- Ru4SiGe (space group Pmc2_1, no. 26): PBEsol+DMFT electronic heat capacity coefficient γ 14.706 mJ/(mol K²)
- VTaS4 (space group P2_12_12, no. 18): PBEsol+DMFT electronic heat capacity coefficient γ 25.968 mJ/(mol K²)
- AlB2-type CrB2 (space group P6/mmm), +2.25% biaxial strain in the (11-20) plane: PBEsol+DMFT electronic heat capacity coefficient γ 21.096 mJ/(mol K²) [lab value: CrB2 (P6/mmm): Sommerfeld coefficient = 12.99 mJ/(mol K²) (at a low temperature, from the heat capacity, on a single crystal)]
- Nb2B3 (space group Cmcm, no. 63): PBEsol+DMFT electronic heat capacity coefficient γ 3.425 mJ/(mol K²)
- TiSe (space group P4/mmm): PBEsol+DMFT electronic heat capacity coefficient γ 1.946 mJ/(mol K²)
- Pd3Ni7 (space group C2/m, no. 12): PBEsol+DMFT electronic heat capacity coefficient γ 230.0 mJ/(mol K²)
- beta-MoGe2 (space group I4/mmm, no. 139): PBEsol+DMFT electronic heat capacity coefficient γ 1.305 mJ/(mol K²)
- Ag2Co6CuIrAl6 (space group I4mm, no. 107): PBEsol+DMFT electronic heat capacity coefficient γ 244.8 mJ/(mol K²)
- Mg4IrNiIn2 (space group P-6m2): PBEsol+DMFT electronic heat capacity coefficient γ 11.072 mJ/(mol K²)
- CoPd2PtTe6 (space group R-3, no. 148), at 1 GPa: PBEsol+DMFT electronic heat capacity coefficient γ 11.93 mJ/(mol K²)
- TiVN (space group P2_1/c, no. 14): PBEsol+DMFT electronic heat capacity coefficient γ 4.671 mJ/(mol K²)
- Pd2CuGa (space group P4/mmm, no. 123): PBEsol+DMFT electronic heat capacity coefficient γ 1.816 mJ/(mol K²)
- Ag5Pt4Ni (space group Pmmm), on the lattice of Co5Pt4Ni: PBEsol+DMFT electronic heat capacity coefficient γ 17.24 mJ/(mol K²)
- VRh (space group P4/mmm, no. 123): PBEsol+DMFT electronic heat capacity coefficient γ 7.272 mJ/(mol K²)
- RhPd3 (space group I4/mmm, no. 139), (100)-oriented surface, 5.8 Å thick: PBEsol+DMFT electronic heat capacity coefficient γ 32.308 mJ/(mol K²)
- Y3TiB8 (space group P6/mmm): PBEsol+DMFT electronic heat capacity coefficient γ 11.59 mJ/(mol K²)
- Ti4TaCrB4 (space group P3m1, no. 156): PBEsol+DMFT electronic heat capacity coefficient γ 41.26 mJ/(mol K²)
- TiHg (space group P4/nmm, no. 129): PBEsol+DMFT electronic heat capacity coefficient γ 9.570 mJ/(mol K²)
- MgRuGa (space group I4mm, no. 107): PBEsol+DMFT electronic heat capacity coefficient γ 3.273 mJ/(mol K²)
- MgNbPt2 (space group P4/mmm): PBEsol+DMFT electronic heat capacity coefficient γ 3.504 mJ/(mol K²)
- VMo3Se5Te3 (space group P3m1, no. 156): PBEsol+DMFT electronic heat capacity coefficient γ 28.26 mJ/(mol K²)
- Co7Ir (space group P4/mmm, no. 123): PBEsol+DMFT electronic heat capacity coefficient γ 283.12 mJ/(mol K²)
- Co6NiPt (space group P4/mmm, no. 123), superlattice period 1 + 1: PBEsol+DMFT electronic heat capacity coefficient γ 118.00 mJ/(mol K²)
- TiW2NbSi4 (space group Pmm2, no. 25): PBEsol+DMFT electronic heat capacity coefficient γ 9.000 mJ/(mol K²)
- Hf2ZrTi3Al6 (space group C2/m): PBEsol+DMFT electronic heat capacity coefficient γ 27.78 mJ/(mol K²)
- YNi2P2 (space group P-3m1, no. 164), at the lattice parameters of ScNi2P2: PBEsol+DMFT electronic heat capacity coefficient γ 9.835 mJ/(mol K²)
- TiCr2AlC2 (space group P6_3/mmc, no. 194): PBEsol+DMFT electronic heat capacity coefficient γ 17.208 mJ/(mol K²)
- PdAlTe4 (space group P-1, no. 2): PBEsol+DMFT electronic heat capacity coefficient γ 6.120 mJ/(mol K²)
- Ir3Co4Rh (space group P4mm, no. 99): PBEsol+DMFT electronic heat capacity coefficient γ 86.56 mJ/(mol K²)
- NaFeTiS4 (space group Cm), at 2.5 GPa: PBEsol+DMFT electronic heat capacity coefficient γ 45.276 mJ/(mol K²)
- HfVS2Te2 (space group P-6m2, no. 187): PBEsol+DMFT electronic heat capacity coefficient γ 21.000 mJ/(mol K²)
- WNb2CN2 (space group Amm2, no. 38): PBEsol+DMFT electronic heat capacity coefficient γ 1.104 mJ/(mol K²)